First-principles data

compound, space group, system, theory, remark, result, observed
orthorhombic CoNi3, Pmm2, -, r²SCAN, -, convex hull distance ΔE_hull 36 meV atom⁻¹; E_coh per atom 4.65 eV/atom; DOS at the Fermi level 1.32 per eV per atom; γ_band 12.44 mJ/(mol K²); ρ 9.23 g/cm³, -
cubic CoPt3Al4, Im-3m, -, PBEsol+DMFT, -, γ 21.792 mJ/(mol K²), -
beta-NaFeO2-type LiInS2, -, -, "r²SCAN, harmonic, at constant volume", -, "Cv (r2SCAN, harmonic, T = 298 K) 88.4 J/(mol K)", heat capacity = 92.8 J/(mol K) (300 K)
NbFeAl, Imma, -, r²SCAN, -, convex hull distance ΔE_hull 0.0 meV atom⁻¹; E_coh per atom 5.21 eV/atom; DOS at the Fermi level 0.61 per eV per atom; γ_band 4.32 mJ/(mol K²); ρ 6.69 g/cm³, -
Cs4U(SCN)8, P4/n, -, r²SCAN+rVV10, -, "CV,m at 50 K 241 J/(mol K); CV,m at 100 K 368 J/(mol K); CV,m at 200 K 484 J/(mol K); CV,m at 298 K 548 J/(mol K); CV,m at 600 K 632 J/(mol K); CV,m at 1000 K 676 J/(mol K)", -
orthorhombic RhCu3, Pmmm, at the lattice parameters of AuCu3, PBEsol+DMFT, -, γ 14.404 mJ/(mol K²), -
hexagonal NbAs2, P6_422, -, PBEsol+DMFT, -, γ 4.179 mJ/(mol K²), "NbAs2 (C2/m): Sommerfeld coefficient = 0.45 mJ/(mol K²) (from the specific heat, on a single crystal)"
orthorhombic CuMnGeS4, Imma, -, r²SCAN, -, "CV,m at 50 K 35.0 J/(mol K); CV,m at 100 K 91.0 J/(mol K); CV,m at 200 K 142.8 J/(mol K); CV,m at 298 K 158.9 J/(mol K); CV,m at 600 K 170.1 J/(mol K); CV,m at 1000 K 172.9 J/(mol K)", -
monoclinic Na2PaUSe4, P2/m, -, r²SCAN+rVV10, -, convex hull distance ΔE_hull 13 meV atom⁻¹; E_coh per atom 4.77 eV/atom; DOS at the Fermi level 0.37 per eV per atom; γ_band 6.96 mJ/(mol K²); ρ 6.72 g/cm³; SOC-corrected formation energy -1.518 eV/atom, -
tetragonal RhAu8, I4/mmm, -, r²SCAN, -, convex hull distance ΔE_hull 55 meV atom⁻¹; E_coh per atom 3.59 eV/atom; DOS at the Fermi level 0.50 per eV per atom; γ_band 10.71 mJ/(mol K²); ρ 18.12 g/cm³; SOC-corrected formation energy 0.047 eV/atom, -
monoclinic Y3CoNi, C2/m, -, r²SCAN, -, convex hull distance ΔE_hull 42 meV atom⁻¹; E_coh per atom 4.51 eV/atom; DOS at the Fermi level 0.77 per eV per atom; γ_band 9.10 mJ/(mol K²); ρ 5.58 g/cm³, -
orthorhombic MgNi2AsP, Fmm2, -, PBEsol+DMFT, -, γ 5.330 mJ/(mol K²), -
AgGeF6, P-1, -, r²SCAN, -, vibrational entropy S_vib at T = 50 K 20.8 J/(mol K); vibrational entropy S_vib at T = 100 K 60.8 J/(mol K); vibrational entropy S_vib at T = 200 K 136.0 J/(mol K); vibrational entropy S_vib at T = 298 K 196.0 J/(mol K); vibrational entropy S_vib at T = 600 K 320.0 J/(mol K); vibrational entropy S_vib at T = 1000 K 418.4 J/(mol K), -
orthorhombic C2H8B2F6LiNO, Cmcm, -, r²SCAN+rVV10, -, vibrational entropy S_vib at T = 50 K 25 J/(mol K); vibrational entropy S_vib at T = 100 K 76 J/(mol K); vibrational entropy S_vib at T = 200 K 178 J/(mol K); vibrational entropy S_vib at T = 298 K 267 J/(mol K); vibrational entropy S_vib at T = 600 K 483 J/(mol K); vibrational entropy S_vib at T = 1000 K 685 J/(mol K), -
cubic BaPt4Ge12, Im-3, -, r²SCAN, -, vibrational entropy S_vib at T = 50 K 80 J/(mol K); vibrational entropy S_vib at T = 100 K 241 J/(mol K); vibrational entropy S_vib at T = 200 K 486 J/(mol K); vibrational entropy S_vib at T = 298 K 644 J/(mol K); vibrational entropy S_vib at T = 600 K 935 J/(mol K); vibrational entropy S_vib at T = 1000 K 1149 J/(mol K), -
orthorhombic Ba6Pd3O, Cmc2_1, -, r²SCAN, -, convex hull distance ΔE_hull 58 meV atom⁻¹; E_coh per atom 3.62 eV/atom; DOS at the Fermi level 0.67 per eV per atom; γ_band 15.9 mJ/(mol K²); ρ 5.19 g/cm³, -
CrZn5, Cmmm, -, "r²SCAN, quasi-harmonic to first order, at constant pressure, with the electrons' part, if any", -, r2SCAN isobaric heat capacity at 300 K 150.6 J/(mol K), -
monoclinic Sr8Ca2La, C2/m, -, r²SCAN, -, convex hull distance ΔE_hull 55 meV atom⁻¹; E_coh per atom 1.99 eV/atom; DOS at the Fermi level 0.95 per eV per atom; γ_band 24.6 mJ/(mol K²); ρ 2.65 g/cm³, -
L11 PtCo, -, -, PBEsol+DMFT, -, γ 88.82 mJ/(mol K²), -
tetragonal TaCo2In, P4/mmm, -, PBEsol+DMFT, -, γ 25.320 mJ/(mol K²), -
tetragonal CoAs2O4, P4_2/m, -, r²SCAN+U, -, vibrational entropy S_vib at T = 50 K 12.6 J/(mol K); vibrational entropy S_vib at T = 100 K 42.0 J/(mol K); vibrational entropy S_vib at T = 200 K 100.8 J/(mol K); vibrational entropy S_vib at T = 298 K 150.5 J/(mol K); vibrational entropy S_vib at T = 600 K 256.2 J/(mol K); vibrational entropy S_vib at T = 1000 K 340.9 J/(mol K), -
orthorhombic Y4SiSe2, Cmcm, -, r²SCAN+rVV10, -, convex hull distance ΔE_hull 90 meV atom⁻¹; E_coh per atom 5.37 eV/atom; DOS at the Fermi level 0.50 per eV per atom; γ_band 8.26 mJ/(mol K²); ρ 5.08 g/cm³, -
tetragonal TiW7, P4/mmm, -, r²SCAN, -, convex hull distance ΔE_hull 0.0 meV atom⁻¹; E_coh per atom 7.62 eV/atom; DOS at the Fermi level 0.35 per eV per atom; γ_band 6.64 mJ/(mol K²); ρ 17.5 g/cm³; SOC-corrected formation energy -0.056 eV/atom, -
tetragonal CuNi2AlTe4, I-4, -, PBEsol+DMFT, -, γ 20.568 mJ/(mol K²), -
half-Heusler HoNiSb, -, -, r²SCAN, -, vibrational entropy S_vib at T = 50 K 10.8 J/(mol K); vibrational entropy S_vib at T = 100 K 38.4 J/(mol K); vibrational entropy S_vib at T = 200 K 81.3 J/(mol K); vibrational entropy S_vib at T = 298 K 109.5 J/(mol K); vibrational entropy S_vib at T = 600 K 160.8 J/(mol K); vibrational entropy S_vib at T = 1000 K 198.6 J/(mol K), -
TiFeP, P-62m, -, PBEsol+DMFT, -, γ 9.129 mJ/(mol K²), -
orthorhombic Zr3Co3Ga, Cmcm, -, r²SCAN, -, convex hull distance ΔE_hull 86 meV atom⁻¹; E_coh per atom 5.19 eV/atom; DOS at the Fermi level 0.68 per eV per atom; γ_band 11.20 mJ/(mol K²); ρ 7.78 g/cm³, -
glassy Si0.72B0.28O0.726N0.756, -, -, r²SCAN+rVV10, a learned potential made the glass, phonon entropy at 300 K 1.35 k_B per atom; ZPVE 116 meV atom⁻¹, -
amorphous Al70Si22Ti8 oxide, -, -, r²SCAN+rVV10, a learned potential made the glass, phonon entropy at 300 K 1.62 k_B per atom; ZPVE 93.1 meV atom⁻¹, -
monoclinic ZrTaNb4, C2/m, -, r²SCAN, -, convex hull distance ΔE_hull 54 meV atom⁻¹; E_coh per atom 6.51 eV/atom; DOS at the Fermi level 1.57 per eV per atom; γ_band 22.26 mJ/(mol K²); ρ 9.50 g/cm³; SOC-corrected formation energy 0.050 eV/atom, -
trigonal ordered In0.25Ga0.75N, P3m1, -, r²SCAN, -, "CV,m at 50 K 5.2 J/(mol K); CV,m at 100 K 14.6 J/(mol K); CV,m at 200 K 27.8 J/(mol K); CV,m at 298 K 36.2 J/(mol K); CV,m at 600 K 45.6 J/(mol K); CV,m at 1000 K 48.2 J/(mol K)", -
YCuSb2, P4/nmm, -, r²SCAN, -, crystal density (300 K) 7.07 g/cm³; static-lattice bulk modulus 74 GPa; bulk modulus of elasticity at 0 K 73 GPa; bulk modulus of elasticity at 300 K 69 GPa; Cp(300 K) 100.8 J/(mol K); specific heat capacity at 300 K 0.254 J/(g K), -